Q: What does r2SCAN+rVV10 give for Ce6PaS12 (R-3, No. 148)?
A: The on-site magnetic moment m_Ce is 0.84 Bohr magnetons.

Task: estimate the LAK result for PdPtSi4 (Fdd2) (remark: doubtful: it includes the strain energy of another functional's geometry).
Answer: ΔHf -0.12 eV per atom

Task: estimate the r2SCAN with HSE06 band edges result for N on Se's site in TlPt2Se3 (P-3m1).
Answer: ZPL energy for hole capture by the -1 charge state 0.79 eV, relaxation energy for hole capture in charge state -1 0.20 eV, average vibrational quantum for hole capture by a center of charge -1 42 meV, lower-bound estimate of the Huang–Rhys parameter S for hole trapping in charge state -1 4.8, classical energy barrier for hole capture by multiphonon emission at charge -1 0.44 eV and free-to-bound emission peak (radiative hole capture, initial q = -1) 0.59 eV

Task: estimate the r2SCAN meta-GGA result for CrHfW (Imma, No. 74).
Answer: absolute value of the spin moment μS at the Cr site (SOC included) 1.14 Bohr magnetons

Task: estimate the r2SCAN meta-GGA result for CF5La3 (C2/c, No. 15).
Answer: G-modulus 38.7 GPa, Young modulus 101 GPa, Poisson's ratio ν 0.30, ρ 5.62 g/cm³, bulk modulus −V(∂P/∂V) 86.2 GPa and elastic anisotropy index Aᵁ 0.07

Q: What does r2SCAN+U give for Cr3O12Tl2 (C2/c, No. 15)?
A: The volume per atom is 12.5 Å³/atom.
Experiment gives Cr3O12Tl2 (Pbcn) a volume of 14.35 Å³/atom (293 K, diffraction).

Q: What does r2SCAN meta-GGA give for PrRhO3 (Pnma)?
A: The elastic tensor component C11 is 272 GPa, the elastic tensor component C12 is 138 GPa, the elastic tensor component C13 is 191 GPa, the elastic tensor component C22 is 348 GPa, the elastic tensor component C23 is 134 GPa and the elastic tensor component C33 is 244 GPa.

Task: estimate the r2SCAN meta-GGA result for the 119Sn Mössbauer spectrum of Ca2NiSn3 (Fmmm, No. 69).
Answer: average Mössbauer isomer shift (IS) referenced to CaSnO3 or SnO2 1.93 mm/s